First-principles data

According to r2SCAN+rVV10, LiSnI4 in C2/m, No. 12 has a Fermi-level density of states g(E_F) in the presence of SOC of 0.63 per eV per atom. According to r2SCAN+rVV10, Li3VS4 in P-43m, No. 215 has a zz component of the Li electric-field-gradient tensor in its principal axis system of -0.057 ×10²¹ V/m², an EFG asymmetry parameter η at the Li site of 0.00, an absolute value of eQV_zz/h at the lithium nucleus of 0.056 MHz, a max. NQR freq. (Li) of 0.028 MHz, a zz component of the V electric-field-gradient tensor in its principal axis system of 0.00 ×10²¹ V/m² and a zz component of the S electric-field-gradient tensor in its principal axis system of 1.11 ×10²¹ V/m². At the DFT (r2SCAN) level, SrNi6Ga4 in P-6m2 shows an imaginary part of the interband dielectric function at 3 eV of 9.3 and an imaginary part of the interband dielectric function at 5 eV of 6.3. At the r2SCAN+rVV10 level, Bi4Se3S3 in Pmc21, No. 26 shows a closest Bi–S contact distance of 2.69 Å and a closest Bi–Se contact distance of 2.72 Å. At the DFT (PBEsol) level, AgLaPtAu in R3m, No. 160 shows a lowest optical-branch frequency at the BZ center (negative for an imaginary mode) of 53.65 cm^-1, a phonon-limited basal-plane resistivity at 300 K of 17.30 uOhm cm, a ρ_ph(300 K) along c of 52.84 uOhm cm, a λ_ep of 0.376 and an electron mean free path (EMFP) at 300 K of 7.881 nm. According to DFT (r2SCAN), HfRuAl in Cmcm, No. 63 has a volume-specific absorption cross-section σ_abs/V of a small sphere in H₂O (400–700 nm) of 14 μm²/μm³ and a volume-specific absorption cross-section σ_abs/V of a small sphere in H₂O (700–1350 nm) of 6.5 μm²/μm³. According to DFT (LDA), NaSbTe2 in C2/c, No. 15 has an E_form of -0.43 eV atom⁻¹. According to r2SCAN with HSE06 band edges, Er on the In site in InAl2P3 in Cc, No. 9 (in the growth that favours it most) has an energy of defect formation with the Fermi level at the gap centre of 1.86 eV. At the r2SCAN+rVV10 level, Rb2PtP2 in Cmcm, No. 63 shows an energy above the convex hull of 0.0 meV per atom, an atomisation energy per atom of 3.61 eV atom⁻¹, a D_calc of 5.05 g/cm3 and a ΔH_f (incl. SOC) of -0.617 eV atom⁻¹. At the DFT (r2SCAN) level, BaCeNi2As2 in P-3m1, No. 164 shows a V/N of 21.3 Å3/atom. According to r2SCAN + SOC, LaPaN2Se in I4mm, No. 107 has a valence-band spin-splitting energy of 0.00 meV, a valence-band spin-splitting coefficient α of 0.09 eV Å, a conduction-band spin splitting of 96 meV and a conduction band spin splitting parameter α_c of 0.40 eV Å. According to DFT (r2SCAN), the (101) surface of ScCoSi in Pnma has a surface energy per unit area of 1.58 J/m^2. According to DFT (r2SCAN), Na3U2HfN6 in C2/m, No. 12 has a V/N of 14.1 Å3/atom. At the r2SCAN+U level, K2Cu3FeF12 in P1, No. 1 shows a zz component of the Fe electric-field-gradient tensor in its principal axis system of -4.85 ×10²¹ V/m² and an EFG asymmetry parameter η at the Fe site of 0.69. According to r2SCAN+U, Pu3Br3Cl4 in I-43d, No. 220 has a closest Pu–Cl contact distance of 2.90 Å and a closest Pu–Br contact distance of 3.19 Å. According to DFT (r2SCAN), Sc3TiZn4 in P4/mmm, No. 123 has a ρλ figure of merit along the worst transport axis of 20.5 ×10⁻¹⁶ Ω m². At the DFT (r2SCAN) level, CrCoRh4Ga2 in P4/mmm, No. 123 (remark: metallic, and in good metals electrons carry most of the heat) shows a B/G of 2.23, a speed of sound (longitudinal) of 5.77 km s⁻¹, a transverse sound velocity of 3.06 km s⁻¹, a mean sound velocity v_m of 3.42 km s⁻¹, a θ_D of 430 K and a minimum lattice thermal conductivity of 1.2 W/mK. According to hybrid DFT (HSE06), Hf on In's site next to W on In's site in bixbyite In2O3 in Ia-3 has a binding energy of the complex (Fermi level at the conduction band minimum, positive if bound) of -0.51 eV and a binding energy of the complex (neutral pair from neutral constituents, positive if bound) of -0.51 eV. According to DFT (r2SCAN), Sc9MgHf2 in P4/mmm, No. 123 has a d_NN(Sc–Sc) of 3.14 Å, a closest Sc–Hf contact distance of 3.19 Å and a closest Sc–Mg contact distance of 3.26 Å. According to r2SCAN+U shifted to the HSE06 gap, KCoB4O6F3 in P21/c, No. 14 has an index of refraction along a at a wavelength of 589 nm of 1.56, a refractive index along the c axis at 589 nm of 1.59 and a refractive index at 589 nm for light polarized along b of 1.59. According to DFT (r2SCAN), Y3Rh3Ga8 in Immm, No. 71 has an rms vibrational amplitude of yttrium along a single axis at T = 0 K of 0.040 Å, an rms vibrational amplitude of rhodium along a single axis at T = 0 K of 0.036 Å and an rms vibrational amplitude of gallium along a single axis at T = 0 K of 0.042 Å. According to HLE17, a neutral vacant Cd site (site 2 of 2) in CdO in Pmmn, No. 59 (24-atom cell) has a theoretical width of the largest electronic gap close to E_F of 0.586 eV and a theoretical occupied-unoccupied gap of 0.000 eV. Measurements on undoped CdO (Fm-3m) find an optical gap of 2.2 eV. At the DFT (r2SCAN) level, Sc2FeZn3 in R-3m, No. 166 shows a K_0 of 94 GPa. According to DFT (r2SCAN), Ni8Zn2Sn in C2/m, No. 12 (remark: metallic, and in good metals electrons carry most of the heat) has a B/G of 2.60, a speed of sound (longitudinal) of 5.46 km s⁻¹, a transverse sound velocity of 2.75 km s⁻¹, a mean sound velocity v_m of 3.09 km s⁻¹, a θ_D of 405 K and a minimum lattice thermal conductivity of 1.2 W/mK. According to HSE06+BSE, CF5NS2 in P-1 (at 6 GPa) has a binding energy E_b of the lowest-energy direct exciton of 2.744 eV. According to r2SCAN+rVV10, the (10-1) face of Sb3AsSe6 in P21/m, No. 11 (Se-terminated, with Sb, Se and Sb beneath and, on the other side, Se-terminated, with As, Se and Sb beneath) has a mean surface excess energy per unit area of 0.24 J/m^2 and a mean direction-averaged surface stress (tensile positive) of 0.2 N/m. According to hybrid DFT (HSE06), La3RhAu in Cmcm, No. 63 has a D(E) averaged from about 0.2 eV below to about 0.2 eV above E_F of 0.695 states/eV per atom. At the r2SCAN+rVV10 level, K2OsO2F4 in I4/mmm, No. 139 shows a K_0 of 25 GPa. At the r2SCAN + SOC level, hole carriers in LiTbGe in P-62m, No. 189 (remark: The undoped crystal's own electrons and holes change the coefficient by 10 μV/K or more up to 10²⁰ per cm³ at 300 K, up to 10²⁰ at 600 K and up to 10²¹ at 900 K, and the second set's often at heavier doping and lower temperature too. Those values, of which some even have their sign reversed, hang on the overlap, and on giving electrons and holes the same relaxation time. r2SCAN can close a real gap. In the DFT code and without spin-orbit coupling, HSE06 gives these bands no gap) shows a S (600 K, doping 1e+18 cm⁻³) of -37 uV/K, a S (600 K, doping 1e+19 cm⁻³) of -33 uV/K, a S (600 K, doping 1e+20 cm⁻³) of 17 uV/K and a S (600 K, doping 1e+21 cm⁻³) of 75 uV/K. According to DFT (r2SCAN), Li2PdO3 in C2/m has an energy above the convex hull of 0.0 meV per atom, an atomisation energy per atom of 4.07 eV atom⁻¹ and a D_calc of 5.18 g/cm3. At the revPBE+D3 level, FeAl in Pm-3m, No. 221 shows a V/N of 11.4 Å3/atom. As measured, it has a volume of 12.32 Å³/atom (diffraction). According to DFT (r2SCAN), Au4Li3 in Immm, No. 71 has a V/N of 15.5 Å3/atom.